Calculated properties

compound	space group	system	method	remark	result	lab value
ZrNb3C4	No. 221	-	r2SCAN meta-GGA	-	B_0 290 GPa	-
CdIn2SiO6	No. 146	-	r2SCAN meta-GGA	-	lowest Γ-point phonon frequency excluding acoustic modes (imaginary reported as negative) 103.3 cm⁻¹; average ε_∞ 4.196; orientationally averaged refractive index in the long-wavelength limit 2.048; double refraction (n_e − n_o) -0.056	-
InTiS2	P63/mmc	(0001) surface	r2SCAN meta-GGA	perhaps lowered by a distortion	surface energy per unit area 0.28 J/m²	-
ZrTiO4	No. 13	-	r2SCAN meta-GGA	-	E_f -3.53 eV atom⁻¹	ZrTiO4 (alloy, Pbcn): formation enthalpy -2024 kJ/mol (298.15 K, oxide-melt solution calorimetry)